compound & symmetry & theory & remark & result & observed \\
\hline
amorphous Si55B45 oxide & - & r²SCAN+rVV10 & a learned potential made the glass & longitudinal speed of sound 4.80 km/s; transverse speed of sound 2.88 km/s & - \\
Mo & Im$\bar{3}$m & DFT (LDA) & - & longitudinal speed of sound 6.64 km/s; transverse speed of sound 3.49 km/s; Debye temperature 469 K & longitudinal speed of sound 6.25 km/s (polycrystal, 295 K), transverse speed of sound 3.35 km/s (polycrystal, 295 K), Debye temperature 450 K (calorimetric, low-temperature limit) \\